Simulation summary

When K2SrCdSb2 (potassium strontium cadmium antimonide) in Pmc21 is calculated with r2SCAN + spin-orbit coupling (remark: The undoped crystal's own electrons and holes change the coefficient by 10 μV/K or more up to 10¹⁸ per cm³ at 600 K and up to 10¹⁹ at 900 K, and the second set's often at heavier doping and lower temperature too. Those values hang on the gap, and on giving electrons and holes the same relaxation time. r2SCAN usually makes a gap too narrow. HSE06 gives these bands a gap of 0.73 eV), the σ/τ (undoped, 300 K) is 1.3e-05 ×10¹⁸ per Ω m s, the σ/τ (undoped, 600 K) is 0.010 ×10¹⁸ per Ω m s and the σ/τ (undoped, 900 K) is 0.12 ×10¹⁸ per Ω m s.

We ran r²SCAN on a self-trapped electron polaron in alpha-gallium orthophosphate in P3121 and found that its stabilisation energy of the self-trapped state is 0.41 eV, its energy level below the conduction band minimum is 2.75 eV and its structural distortion energy ΔE_dist is 2.34 eV.

When aluminium sulfide (Al2S3) in R-3c is calculated with r²SCAN, the effective mass of electrons is 0.49 m_0.

When Ag2 Rb1 S4 Sb1 in P3221 is calculated with r2SCAN+rVV10, the rigidity modulus is 14.2 GPa, the Young's modulus E is 37.8 GPa, the Poisson ratio (ν) is 0.33, the density is 4.36 g/cc, the bulk modulus of elasticity is 37.5 GPa and the universal elastic anisotropy (AU) is 0.03.

We ran HSE06 on CeIrH3 (cerium iridium hydride) in Cmcm and found that its calculated bandgap is 0.00 eV.

When ZnCN2 in R-3m is calculated with r²SCAN, the cell volume per atom is 10.6 A^3/atom. In the lab, ZnCN2 (I-42d) shows a volume of 13.16 Å³/atom (293 K, diffraction).

We ran r²SCAN on RbH2PO2 in Pnma and found that its energy above the ground-state hull is 37 meV per atom, its cohesive energy is 3.85 eV per atom and its density is 2.61 g/cc.

We ran r2SCAN + spin-orbit coupling on electron carriers in F3 I1 Sn2 in Cmcm and found that its (S²σ/τ)_max at room temperature subject to abs(S) ≥ 100 μV/K is 17 ×10¹⁰ W/(m K² s).

When CsNaTcI6 (cesium sodium technetium iodide) in P312 is calculated with HSE06, the calculated smallest direct gap is 2.21 eV.

When ZrNb3Se8 (zirconium niobium selenide) in R-3m (-2.4% (0001) biaxial strain) is calculated with vdW-DF-C09, the DOS within ~0.4 eV of EF is 0.514 states/eV per atom.

When PtAuBi6 intermetallic in C2/m is calculated with r²SCAN, the DOS within ~0.4 eV of EF is 0.473 states/eV per atom.

When AsOCl in P21/c is calculated with r2SCAN+rVV10 shifted to the HSE06 gap, the energy at which direct absorption first reaches 1 per micrometre is 3.65 eV, the calculated absorption onset relative to the band gap is 0.16 eV, the energy at which direct absorption first reaches 10 per micrometre is 3.74 eV, the optical absorption coefficient for vertical transitions at a wavelength of 589 nm is 0.00 per μm and the limiting efficiency of a 0.5-micrometre-thick solar cell based on the direct absorption spectrum is 0.7 %.